First-principles data

## BiInTeS₂ (P2₁/m), Bi_In, in the growth that favours it most
r2SCAN+rVV10 with HSE06 band edges results
remark: further charges may be stable
E_form at the VBM (q = +2): -0.83 eV
E_form at the VBM (q = +1): 0.07 eV
E_form at the VBM (q = 0): 0.44 eV

## Sc2RuSi2 (C2/m), (20-1) surface, ending in Sc over Si
r²SCAN results
half the trace of the surface stress tensor (tensile positive): 0.6 N/m

## alpha-lanthanum disulphide (P2₁/c), hole carriers
r2SCAN+SOC results
remark: The undoped crystal's own electrons and holes change the coefficient by 10 μV/K or more up to 10¹⁸ per cm³ at 900 K, and the second set's often at heavier doping and lower temperature too. Those values hang on the gap, and on giving electrons and holes the same relaxation time. r2SCAN usually makes a gap too narrow. HSE06 gives these bands a gap of 1.33 eV
thermopower S with 1e+18 carriers/cm³ at room temperature: 586 μV K⁻¹
thermopower S with 1e+19 carriers/cm³ at room temperature: 389 μV K⁻¹
thermopower S with 1e+20 carriers/cm³ at room temperature: 198 μV K⁻¹
thermopower S with 1e+21 carriers/cm³ at room temperature: 40 μV K⁻¹

## KPbMgCl₆ (P3̄1c)
r2SCAN+rVV10 results
abs(m_spin) on Pb (SOC): 0.19 μ_B

## MnFe2Pd6 (C2/m)
r²SCAN results
Mn-3d N(EF) per eV per Mn atom: 0.23
Fe-3d N(EF) per eV per Fe atom: 0.96
Pd-4d N(EF) per eV per Pd atom: 0.28

## β-Ga₂O₃/β-Al₀.₅In₀.₂₅Ga₁.₂₅O₃ interface, coherently strained to (2̄01)-oriented β-Al₀.₅In₀.₂₅Ga₁.₂₅O₃
a dielectric-dependent hybrid+SOC results
conduction band offset ΔEc (positive if lower in the first layer): 0.305 eV
computed Eg(first layer): 4.977 eV
computed Eg(second layer): 5.127 eV

## HoPdSn (Pnma)
r²SCAN results
modulus of rigidity (G): 41 GPa
E: 108 GPa

## PdTi₄S₈ (F4̄3m)
r²SCAN results
color coordinate L*: 67
CIELAB a*: -7
CIE 1976 b* coordinate: 8
C* (CIELAB color): 11

## scheelite calcium wolframate
r²SCAN results
modulus of rigidity (G): 38.4 GPa
E: 100 GPa
negative ratio of transverse to axial strain: 0.30
volumetric mass density: 6.14 g cm⁻³
hydrostatic bulk modulus: 84.2 GPa
universal anisotropic index: 0.57
experiment: shear modulus = 37.18 GPa (tetragonal, 295 K, Hill average of measured adiabatic single-crystal elastic constants), Young's modulus = 96 GPa, Poisson's ratio = 0.29, density = 6.1 g/cm³ (scheelite, specific gravity), bulk modulus = 78 GPa

## epsilon-InSe (P-6m2)
LDA results
remark: without LO-TO splitting
ω_max(Γ): 231 cm⁻¹
experiment: highest zone-centre phonon = 226 cm⁻¹ (Raman scattering)

## TiAsH (F4̄3m)
BLYP results
average DOS within approximately ±0.2 eV of the Fermi level: 0.773 states/eV per atom
mean carrier speed at the Fermi energy: 1.859 10⁵ m/s

## CaZn₅P₄ (P3̄m1)
HSE results
volume per atom: 18 Å^3/atom